DFT results

BaMgBiF (P4/nmm) was studied in r2SCAN+rVV10, where its volume equals 26 Å³/atom.
Within r²SCAN, orthorhombic CuNiZrSc (No. 38) is found to have a volume of 17 Å³/atom.
Within r2SCAN+rVV10, orthorhombic OsS2 (No. 58) is found to have a volume of 15 Å³/atom. Measurements on OsS2 (Pa-3) find a volume of 14.79 Å³/atom (diffraction).
orthorhombic ZnCu6Mg5 (No. 71) was studied in r²SCAN, where its volume equals 15 Å³/atom.
Within r²SCAN, tetragonal InPd4Sr2Ge3 (No. 115) is found to have a volume of 21 Å³/atom.
Within PET-OMAD-S (machine-learned potential), hexagonal SnPt2Y (No. 194) (uniaxially strained by -1.5% along [1-100]) is found to have a volume of 20 Å³/atom.
cubic InCoIrSc (No. 216) was studied in PBEsol, where its volume equals 15 Å³/atom.
rhombohedral ordered Ba0.5Sr0.5O (No. 166) was studied in r²SCAN, where its volume equals 19 Å³/atom.
Within r²SCAN, Sr2NiAuP2 (P-6m2) is found to have a volume of 22 Å³/atom.
Within PET-OMat-S (machine-learned potential), rhombohedral CoFe3AlZr (No. 160) (remark: not the ground state) is found to have a volume of 13 Å³/atom.
Within PBEsol, RhCu2Al2 (P3m1) is found to have a volume of 14 Å³/atom.
Within HSE06, Pd2AlSn (Pmc21) (1 + 1 superlattice) is found to have a volume of 17 Å³/atom.
Within HSE06, monoclinic Ca2Cs2PAs (No. 11) is found to have a volume of 36 Å³/atom.
8H-ZnS (at a pressure of 3 GPa) was studied in r2SCAN+D4, where its volume equals 19 Å³/atom. Experimentally, ZnS (8-layer polytype, P63mc) at ambient pressure has a volume of 19.71 Å³/atom (diffraction).
Within r2SCAN+D3(BJ)-ATM, tetragonal MgNbTi2 (No. 123) is found to have a volume of 18 Å³/atom.
tetragonal GeHf4C4Sn (No. 82) was studied in PBEsol, where its volume equals 17 Å³/atom.
Within r²SCAN, ScNbGe (P4/nmm) is found to have a volume of 19 Å³/atom.
tetragonal Bi4CuPd15 (No. 123) was studied in r²SCAN, where its volume equals 17 Å³/atom.
Within PET-OMat-S (machine-learned potential), cubic La2BaO4 (No. 227) is found to have a volume of 21 Å³/atom.
Within MACE-MPA-0 (machine-learned potential), tetragonal SnZnHf4 (No. 129) ((2,2) superlattice) is found to have a volume of 21 Å³/atom.
Within PBEsol, Ni2AgSn6 (C2/m) (-0.75% biaxial strain in the (001) plane) is found to have a volume of 21 Å³/atom.